YAlPAs (Cm) / DFT (PBEsol) / volume: 22.6 Å³ per atom
NaMgTeI (P3m1) / DFT-LDA / volume: 31.6 Å³ per atom
Magnéli phase tetravanadium heptoxide / MS2 / volume: 10.1 Å³ per atom; vs observed: volume = 10.04 Å³/atom (diffraction)
RbGaMo2O8 (P-3m1) / r2SCAN meta-GGA / volume: 17.2 Å³ per atom